Crystal & Symmetry & System & lab value & Theory & Result \\
\hline
hcp Mg & P63/mmc & - & linear thermal expansion coefficient 27.1 10⁻⁶/K (hexagonal), linear thermal expansion coefficient 25 10⁻⁶/K (hcp, in the basal plane, 293 K), linear thermal expansion coefficient 27 10⁻⁶/K (hcp, along c, 288 to 308 K), Grüneisen parameter 1.5, heat capacity 25.4 J/(mol K) (hexagonal, 273 to 373 K) & GGA-PBEsol & lowest optical phonon at the zone centre (negative if imaginary) 128.7 cm⁻¹; mean linear thermal expansion coefficient at 300 K 22.93 10⁻⁶/K; thermal expansion coefficient across the c axis at 300 K 21.91 10⁻⁶/K; thermal expansion coefficient along the c axis at 300 K 24.96 10⁻⁶/K; mean Grüneisen parameter at 300 K 1.490; heat capacity at constant pressure at 300 K 24.48 J/(mol K) \\
geikielite (MgTiO3) & R-3 & at 5 GPa & MgTiO3 (R-3) at ambient pressure: linear thermal expansion coefficient 9.2 10⁻⁶/K (313 to 673 K, commercial dielectric ceramic grade), heat capacity 91.9 J/(mol K) (298 K), standard entropy 74.56 J/(mol K) (298.15 K, low-temperature calorimetry) & PET-OMAD-S (machine-learned potential) & lowest optical phonon at the zone centre (negative if imaginary) 221.4 cm⁻¹; mean linear thermal expansion coefficient at 300 K 7.532 10⁻⁶/K; mean Grüneisen parameter at 300 K 1.397; heat capacity at constant pressure at 300 K 91.55 J/(mol K); entropy at 298.15 K 72.80 J/(mol K) \\
In2GaP3 & P3m1, trigonal & - & - & PET-OMAD-S (machine-learned potential) & lowest optical phonon at the zone centre (negative if imaginary) 49.21 cm⁻¹; mean linear thermal expansion coefficient at 300 K 3.698 10⁻⁶/K; thermal expansion coefficient across the c axis at 300 K 2.593 10⁻⁶/K; thermal expansion coefficient along the c axis at 300 K 5.909 10⁻⁶/K; mean Grüneisen parameter at 300 K 0.482; heat capacity at constant pressure at 300 K 134.94 J/(mol K) \\
dhcp gold (Au) & - & - & Au (Fm-3m): Grüneisen parameter 3.05, heat capacity 25.4 J/(mol K) (298.15 K, evaluated compilation), standard entropy 11.4 cal/(mol K) (298 K, third-law calorimetry); Au (fcc, Fm-3m): linear thermal expansion coefficient 14.16 10⁻⁶/K & PET-OMAD-S (machine-learned potential) & lowest optical phonon at the zone centre (negative if imaginary) 28.12 cm⁻¹; mean linear thermal expansion coefficient at 300 K 16.26 10⁻⁶/K; mean Grüneisen parameter at 300 K 3.280; heat capacity at constant pressure at 300 K 25.71 J/(mol K); entropy at 298.15 K 48.63 J/(mol K) \\
BiBaLi & P6_3/mmc, hexagonal & - & - & GGA-PBEsol & lowest optical phonon at the zone centre (negative if imaginary) 51.92 cm⁻¹; mean linear thermal expansion coefficient at 300 K 14.19 10⁻⁶/K; thermal expansion coefficient across the c axis at 300 K 24.48 10⁻⁶/K; thermal expansion coefficient along the c axis at 300 K -6.376 10⁻⁶/K; mean Grüneisen parameter at 300 K 1.022; heat capacity at constant pressure at 300 K 71.79 J/(mol K) \\
Pt5AlP & P4/mmm & - & - & GGA-PBEsol & lowest optical phonon at the zone centre (negative if imaginary) 69.14 cm⁻¹; mean linear thermal expansion coefficient at 300 K 9.677 10⁻⁶/K; mean Grüneisen parameter at 300 K 2.731; heat capacity at constant pressure at 300 K 169.05 J/(mol K); entropy at 298.15 K 253.26 J/(mol K) \\
pyrite-type ruthenium disulfide (RuS2) & Pa-3, cubic & - & heat capacity 60.81 J/(mol K) (powder, 298.15 K, adiabatic calorimetry), standard entropy 56.04 J/(mol K) (powder, 298.15 K, adiabatic calorimetry) & GGA-PBEsol & lowest optical phonon at the zone centre (negative if imaginary) 178.7 cm⁻¹; mean linear thermal expansion coefficient at 300 K 5.953 10⁻⁶/K; mean Grüneisen parameter at 300 K 1.496; heat capacity at constant pressure at 300 K 62.19 J/(mol K); entropy at 298.15 K 55.77 J/(mol K) \\
ZnCNi3 & Pm-3m, cubic & - & - & GGA-PBEsol & lowest optical phonon at the zone centre (negative if imaginary) 148.4 cm⁻¹; mean linear thermal expansion coefficient at 300 K 9.218 10⁻⁶/K; mean Grüneisen parameter at 300 K 1.754; heat capacity at constant pressure at 300 K 109.10 J/(mol K); entropy at 298.15 K 151.10 J/(mol K) \\
SnPdMgLi & F-43m, cubic & - & - & GGA-PBEsol & lowest optical phonon at the zone centre (negative if imaginary) 129.7 cm⁻¹; mean linear thermal expansion coefficient at 300 K 17.31 10⁻⁶/K; mean Grüneisen parameter at 300 K 1.881; heat capacity at constant pressure at 300 K 94.80 J/(mol K); entropy at 298.15 K 128.60 J/(mol K) \\
cubic magnesium silicide (Mg2Si) & - & - & linear thermal expansion coefficient 14.8 10⁻⁶/K (CaF2 type), Grüneisen parameter 1.17 (polycrystal, 295 K, macroscopic value from thermal expansion and calorimetry), heat capacity 67.84 J/(mol K) (C1, 298 K), standard entropy 75 J/(mol K) & GGA-PBEsol & lowest optical phonon at the zone centre (negative if imaginary) 259.7 cm⁻¹; mean linear thermal expansion coefficient at 300 K 14.03 10⁻⁶/K; mean Grüneisen parameter at 300 K 1.348; heat capacity at constant pressure at 300 K 68.55 J/(mol K); entropy at 298.15 K 76.26 J/(mol K) \\
PtCuAl & Imm2 & - & - & PET-OMAD-S (machine-learned potential) & lowest optical phonon at the zone centre (negative if imaginary) 122.5 cm⁻¹; mean linear thermal expansion coefficient at 300 K 13.16 10⁻⁶/K; mean Grüneisen parameter at 300 K 2.359; heat capacity at constant pressure at 300 K 71.58 J/(mol K); entropy at 298.15 K 99.00 J/(mol K) \\
PbMgLi2 & Fm-3m, cubic & - & - & PET-OMAD-S (machine-learned potential) & lowest optical phonon at the zone centre (negative if imaginary) 116.7 cm⁻¹; mean linear thermal expansion coefficient at 300 K 45.01 10⁻⁶/K; mean Grüneisen parameter at 300 K 1.983; heat capacity at constant pressure at 300 K 98.28 J/(mol K); entropy at 298.15 K 138.40 J/(mol K) \\
Ga2AsN & P-4m2 & - & - & GGA-PBEsol & lowest optical phonon at the zone centre (negative if imaginary) 104.6 cm⁻¹; mean linear thermal expansion coefficient at 300 K 6.563 10⁻⁶/K; thermal expansion coefficient across the c axis at 300 K 6.040 10⁻⁶/K; thermal expansion coefficient along the c axis at 300 K 7.610 10⁻⁶/K; mean Grüneisen parameter at 300 K 0.944; heat capacity at constant pressure at 300 K 86.88 J/(mol K) \\
wurtzite magnesium telluride (MgTe) & P6_3mc, hexagonal & - & standard entropy 74.5 J/(mol K) (hexagonal, 298 K) & GGA-PBEsol & lowest optical phonon at the zone centre (negative if imaginary) 36.45 cm⁻¹; mean linear thermal expansion coefficient at 300 K 3.059 10⁻⁶/K; thermal expansion coefficient across the c axis at 300 K 4.389 10⁻⁶/K; mean Grüneisen parameter at 300 K 0.285; heat capacity at constant pressure at 300 K 47.02 J/(mol K); entropy at 298.15 K 78.28 J/(mol K) \\
Zn2SeTe & P-4m2, tetragonal & - & - & PET-OMAD-S (machine-learned potential) & lowest optical phonon at the zone centre (negative if imaginary) 57.33 cm⁻¹; mean linear thermal expansion coefficient at 300 K 7.814 10⁻⁶/K; mean Grüneisen parameter at 300 K 0.817; heat capacity at constant pressure at 300 K 96.08 J/(mol K); entropy at 298.15 K 156.56 J/(mol K) \\
WC-type NbN & P-6m2 & - & NbN (cubic, Fm-3m): linear thermal expansion coefficient 10.1 10⁻⁶/K (293 to 1273 K); NbN (fcc, Fm-3m): linear thermal expansion coefficient 10.1 10⁻⁶/K; NbN (phase not stated): heat capacity 10.3 cal/(mol K) (298 K) & PET-OMAD-S (machine-learned potential) & lowest optical phonon at the zone centre (negative if imaginary) 506.3 cm⁻¹; mean linear thermal expansion coefficient at 300 K 5.480 10⁻⁶/K; thermal expansion coefficient across the c axis at 300 K 6.366 10⁻⁶/K; thermal expansion coefficient along the c axis at 300 K 3.709 10⁻⁶/K; mean Grüneisen parameter at 300 K 1.654; heat capacity at constant pressure at 300 K 37.90 J/(mol K) \\
fluorite-type LaH2 & Fm-3m & - & linear thermal expansion coefficient 10.6 10⁻⁶/K (300 to 923 K), standard entropy 12.35 cal/(mol K) (298 K) & GGA-PBEsol & lowest optical phonon at the zone centre (negative if imaginary) 840.3 cm⁻¹; mean linear thermal expansion coefficient at 300 K 5.333 10⁻⁶/K; mean Grüneisen parameter at 300 K 0.741; heat capacity at constant pressure at 300 K 38.22 J/(mol K); entropy at 298.15 K 47.73 J/(mol K) \\
A15 trimolybdenum silicide (Mo3Si) & Pm-3n, cubic & - & linear thermal expansion coefficient 7.11 10⁻⁶/K (cubic), heat capacity 93 J/(mol K) (298 K), standard entropy 25.4 cal/(mol K) (298 K) & GGA-PBEsol & lowest optical phonon at the zone centre (negative if imaginary) 146.2 cm⁻¹; mean linear thermal expansion coefficient at 300 K 5.739 10⁻⁶/K; mean Grüneisen parameter at 300 K 1.770; heat capacity at constant pressure at 300 K 91.56 J/(mol K); entropy at 298.15 K 100.84 J/(mol K) \\
MgHgS2 & R3m, rhombohedral & - & - & PET-OMAD-S (machine-learned potential) & lowest optical phonon at the zone centre (negative if imaginary) 42.77 cm⁻¹; mean linear thermal expansion coefficient at 300 K 1.371 10⁻⁶/K; mean Grüneisen parameter at 300 K 0.147; heat capacity at constant pressure at 300 K 91.16 J/(mol K); entropy at 298.15 K 140.20 J/(mol K) \\
Al3NiRhRu & P4mm, tetragonal & - & - & PET-OMAD-S (machine-learned potential) & lowest optical phonon at the zone centre (negative if imaginary) 119.9 cm⁻¹; mean linear thermal expansion coefficient at 300 K 9.593 10⁻⁶/K; mean Grüneisen parameter at 300 K 1.810; heat capacity at constant pressure at 300 K 135.00 J/(mol K); entropy at 298.15 K 148.80 J/(mol K) \\
AlGa2N3 & P3m1, trigonal & - & - & GGA-PBEsol & lowest optical phonon at the zone centre (negative if imaginary) 121.5 cm⁻¹; mean linear thermal expansion coefficient at 300 K 3.539 10⁻⁶/K; thermal expansion coefficient across the c axis at 300 K 3.487 10⁻⁶/K; thermal expansion coefficient along the c axis at 300 K 3.644 10⁻⁶/K; mean Grüneisen parameter at 300 K 0.805; heat capacity at constant pressure at 300 K 101.94 J/(mol K) \\
Pd2Be & I4/mmm, tetragonal & - & - & GGA-PBEsol & lowest optical phonon at the zone centre (negative if imaginary) 109.0 cm⁻¹; mean linear thermal expansion coefficient at 300 K 10.63 10⁻⁶/K; thermal expansion coefficient across the c axis at 300 K 11.23 10⁻⁶/K; thermal expansion coefficient along the c axis at 300 K 9.433 10⁻⁶/K; mean Grüneisen parameter at 300 K 2.034; heat capacity at constant pressure at 300 K 68.04 J/(mol K) \\
half-Heusler SnPtTi & - & - & - & GGA-PBEsol & lowest optical phonon at the zone centre (negative if imaginary) 184.1 cm⁻¹; mean linear thermal expansion coefficient at 300 K 7.222 10⁻⁶/K; mean Grüneisen parameter at 300 K 1.647; heat capacity at constant pressure at 300 K 71.07 J/(mol K); entropy at 298.15 K 99.21 J/(mol K) \\
A15 Ta3Au & Pm-3n & - & - & PET-OMAD-S (machine-learned potential) & lowest optical phonon at the zone centre (negative if imaginary) 71.47 cm⁻¹; mean linear thermal expansion coefficient at 300 K 8.043 10⁻⁶/K; mean Grüneisen parameter at 300 K 2.019; heat capacity at constant pressure at 300 K 98.60 J/(mol K); entropy at 298.15 K 168.16 J/(mol K) \\
stishovite (SiO2) & P42/mnm & at 4 GPa & SiO2 (P42/mnm) at ambient pressure: heat capacity 42.99 J/(mol K) (298.15 K, evaluated compilation); SiO2 (stishovite, P42/mnm) at ambient pressure: linear thermal expansion coefficient 8 10⁻⁶/K (along a, 291 to 773 K), linear thermal expansion coefficient 4.1 10⁻⁶/K (along c, 298 to 673 K), Grüneisen parameter 1.13 (298 K, ultrasonic pulse) & GGA-PBEsol & lowest optical phonon at the zone centre (negative if imaginary) 211.7 cm⁻¹; mean linear thermal expansion coefficient at 300 K 3.764 10⁻⁶/K; thermal expansion coefficient across the c axis at 300 K 4.669 10⁻⁶/K; thermal expansion coefficient along the c axis at 300 K 1.955 10⁻⁶/K; mean Grüneisen parameter at 300 K 1.166; heat capacity at constant pressure at 300 K 41.82 J/(mol K) \\
β-Sn & I41/amd & at 4.5 GPa & Sn (I41/amd) at ambient pressure: Grüneisen parameter 2.01 (298 K); Sn (white, I41/amd) at ambient pressure: linear thermal expansion coefficient 16.5 10⁻⁶/K (in the basal plane, 293 K); Sn (β (white), I41/amd) at ambient pressure: heat capacity 26.99 J/(mol K) (298.15 K); Sn (β, I41/amd) at ambient pressure: linear thermal expansion coefficient 21.4 10⁻⁶/K, linear thermal expansion coefficient 28.4 10⁻⁶/K (along c) & GGA-PBEsol & lowest optical phonon at the zone centre (negative if imaginary) 48.72 cm⁻¹; mean linear thermal expansion coefficient at 300 K 13.17 10⁻⁶/K; thermal expansion coefficient across the c axis at 300 K 8.483 10⁻⁶/K; thermal expansion coefficient along the c axis at 300 K 22.55 10⁻⁶/K; mean Grüneisen parameter at 300 K 1.864; heat capacity at constant pressure at 300 K 25.27 J/(mol K) \\
antifluorite potassium sulfide (K2S) & - & - & heat capacity 74.7 J/(mol K) (298 K) & PET-OMAD-S (machine-learned potential) & lowest optical phonon at the zone centre (negative if imaginary) 125.0 cm⁻¹; mean linear thermal expansion coefficient at 300 K 31.99 10⁻⁶/K; mean Grüneisen parameter at 300 K 1.558; heat capacity at constant pressure at 300 K 75.69 J/(mol K); entropy at 298.15 K 119.16 J/(mol K) \\
tetragonal titanium hydride (TiH2) & - & P = 9 GPa & TiH2 (Fm-3m) at ambient pressure: linear thermal expansion coefficient 12.53 10⁻⁶/K (powder, 303 to 673 K, in-situ EXAFS); TiH2 (I4/mmm) at ambient pressure: heat capacity 30.3 J/(mol K) (298.15 K), standard entropy 29.7 J/(mol K) (298.15 K) & PET-OMAD-S (machine-learned potential) & lowest optical phonon at the zone centre (negative if imaginary) 1221 cm⁻¹; mean linear thermal expansion coefficient at 300 K 5.777 10⁻⁶/K; mean Grüneisen parameter at 300 K 1.346; heat capacity at constant pressure at 300 K 26.184 J/(mol K); entropy at 298.15 K 25.806 J/(mol K) \\
Ga2NP & P-4m2, tetragonal & - & - & PET-OMAD-S (machine-learned potential) & lowest optical phonon at the zone centre (negative if imaginary) 132.4 cm⁻¹; mean linear thermal expansion coefficient at 300 K 8.152 10⁻⁶/K; thermal expansion coefficient across the c axis at 300 K -5.827 10⁻⁶/K; thermal expansion coefficient along the c axis at 300 K 36.11 10⁻⁶/K; mean Grüneisen parameter at 300 K 1.266; heat capacity at constant pressure at 300 K 82.56 J/(mol K) \\
sulvanite Cu3NbSe4 & P-43m & - & - & PET-OMAD-S (machine-learned potential) & lowest optical phonon at the zone centre (negative if imaginary) 73.45 cm⁻¹; mean linear thermal expansion coefficient at 300 K 9.763 10⁻⁶/K; mean Grüneisen parameter at 300 K 0.615; heat capacity at constant pressure at 300 K 189.36 J/(mol K); entropy at 298.15 K 286.64 J/(mol K) \\
hexagonal La2O2S & P-3m1 & at 16 GPa & La2O2S (hexagonal, P-3m1) at ambient pressure: linear thermal expansion coefficient 3 10⁻⁶/K (single crystal, in the basal plane) & GGA-PBEsol & lowest optical phonon at the zone centre (negative if imaginary) 123.5 cm⁻¹; mean linear thermal expansion coefficient at 300 K 4.516 10⁻⁶/K; mean Grüneisen parameter at 300 K 1.149; heat capacity at constant pressure at 300 K 106.10 J/(mol K); entropy at 298.15 K 115.35 J/(mol K) \\
ZnCd2S3 & I-4m2, tetragonal & - & - & GGA-PBEsol & lowest optical phonon at the zone centre (negative if imaginary) 47.66 cm⁻¹; mean linear thermal expansion coefficient at 300 K 4.970 10⁻⁶/K; mean Grüneisen parameter at 300 K 0.595; heat capacity at constant pressure at 300 K 138.12 J/(mol K); entropy at 298.15 K 204.48 J/(mol K) \\